Q: What does r2SCAN+DMFT at 600 K with a fixed double counting give for Sm2CrCo3Si4 [P-4m2] (double counting: fixed, bands: r2scan, kelvin: 600) (remark: 4f levels left out)?
A: The spectral weight on magnetic ions normalised to the total at the poorer edge of the DMFT energy gap, assigned 0 if there is no gap or a broad band sets it is 0.00 %.

Q: What does r2SCAN+U give for FeW3(PO4)6 [P1]?
A: The magnetisation μ0M is 0.050 T.

Task: estimate the r2SCAN+rVV10 result for AgSbSCl2 [Cmcm].
Answer: principal EFG component Vzz at the S site -10.6 ×10²¹ V/m², quadrupole asymmetry parameter for sulfur 0.35, abs(CQ) for S 17.8 MHz, highest pure quadrupole resonance frequency of sulfur 9.06 MHz, principal EFG component Vzz at the Cl site 8.51 ×10²¹ V/m² and quadrupole asymmetry parameter for chlorine 0.49

Q: What does HSE06 give for AlBiS [Pnma]?
A: The calculated band gap is 0.00 eV.

Task: estimate the r2SCAN result for Bi12SbO20 [I23].
Answer: average Bi Bader charge 1.84 e, average Sb Bader charge 2.71 e and average O Bader charge -1.24 e

Q: What does r2SCAN give for Pd4CuGaAs [P4/mmm]?
A: The reflectance at 450 nm is 51 %, the reflectance at 550 nm is 58 %, the reflectance at 633 nm is 58 % and the reflectance at 650 nm is 58 %.

Q: What does r2SCAN give for YPdZnGe2 (yttrium palladium zinc germanide) [I-4m2]?
A: The principal EFG component Vzz at the Zn site is -1.14 ×10²¹ V/m², the quadrupole asymmetry parameter for zinc is 0.00, the abs(CQ) for Zn is 3.35 MHz, the highest pure quadrupole resonance frequency of zinc is 1.00 MHz, the principal EFG component Vzz at the Ge site is 5.85 ×10²¹ V/m² and the quadrupole asymmetry parameter for germanium is 0.31.

Task: estimate the r2SCAN+rVV10 result for Pd2SBr2 [I41/amd].
Answer: effective hole mass parallel to the ab plane 2.1 mₑ and c-axis hole mass mh,c 0.54 mₑ

Q: What does r2SCAN give for Ni7Ge3 [C2/m]?
A: The average Ni Bader charge is -0.07 e and the average Ge Bader charge is 0.17 e.

Q: What does r2SCAN give for CaAu3Ga [Pa-3]?
A: The principal EFG component Vzz at the Ca site is 1.12 ×10²¹ V/m², the quadrupole asymmetry parameter for calcium is 0.00, the abs(CQ) for Ca is 1.11 MHz, the highest pure quadrupole resonance frequency of calcium is 0.237 MHz, the principal EFG component Vzz at the Ga site is 6.36 ×10²¹ V/m² and the quadrupole asymmetry parameter for gallium is 0.00.

Q: What does r2SCAN give for Co6Ge5 (cobalt germanide) [C2/m]?
A: The n(Co 3d) per atom summed over filled states is 8.0, the Co 3d-band center vs. EF (occupied states) is -2.12 eV, the n(Ge 4s) per atom summed over filled states is 1.4, the Ge 4s-band center vs. EF (occupied states) is -9.50 eV, the n(Ge 4p) per atom summed over filled states is 2.9 and the Ge 4p-band center vs. EF (occupied states) is -4.50 eV.

Q: What does vdW-DF2 give for SrB2MnO6 [R-3] (spins parallel)?
A: The atomic volume is 11.5 A^3/atom.

Q: What does HSEsol give for Cr3GaC2 [P63/mmc] (+1% uniaxial strain along [11-20])?
A: The density of electronic states g(E) within roughly 0.4 eV on either side of the Fermi level is 0.294 states/eV per atom, the spin polarization around the Fermi energy is 29.53 % and the maximum site-projected spin moment is 2.142 Bohr magnetons.

Task: estimate the r2SCAN result for the (10-10) surface of MgPd6Al8 intermetallic [R-3].
Answer: WF 4.60 eV

Q: What does r2SCAN+rVV10 give for In12Sn2Bi7 intermetallic [P-6]?
A: The N(EF) with SOC is 0.41 per eV per atom.

Q: What does HSE06 give for C substituting for N in Zr2VPdN [P4/mmm] (1 in 6) (remark: doubtful: the cells may be in different spin or electronic states, so their differences needn't come from the stated change)?
A: The density of electronic states g(E) within roughly 0.4 eV on either side of the Fermi level is 0.445 states/eV per atom and the net spin magnetic moment per cell is 8.971 Bohr magnetons.

Task: estimate the SCAN+rVV10 result for Sn substituting for Al in Zn2AlTe4 [P-42m] (1 in 4).
Answer: density of electronic states g(E) within roughly 0.4 eV on either side of the Fermi level 0.516 states/eV per atom

Task: estimate the r2SCAN+rVV10 result for NaAg2ThCl8 (sodium silver thorium chloride) [P2/m].
Answer: conduction-band effective mass along b 4.9 mₑ and effective mass of electrons at an angle of 20° to [101] 16 mₑ

Task: estimate the r2SCAN result for Rb [I4/mmm].
Answer: atomic volume 94.8 A^3/atom
When Rb (Im-3m) is measured, the volume is 87.10 Å³/atom (5 K, diffraction).

Q: What does PBEsol give for In5AsSb4 [I-4]?
A: The softest optical mode frequency at q = 0 (negative if unstable) is 47.02 1/cm.

Task: estimate the r2SCAN+rVV10, from the Fermi surface result for Pb2P3O10 [Cm].
Answer: ⟨ωp⟩ 1.47 eV

Q: What does r2SCAN give for zinc sulfide (ZnS) [P3m1]?
A: The C11 is 129 GPa, the C12 is 60.0 GPa, the C13 is 45.1 GPa, the C33 is 147 GPa, the C44 is 30.7 GPa and the C14 is 0.0 GPa.

Q: What does r2SCAN give for Cs2K2Na4Te3Se [Pm]?
A: The atomic volume is 36.6 A^3/atom.

Q: What does r2SCAN give for eulytine (bismuth orthosilicate)?
A: The Bi RMS displacement per axis at 298 K is 0.078 Å, the Si RMS displacement per axis at 298 K is 0.070 Å and the O RMS displacement per axis at 298 K is 0.104 Å.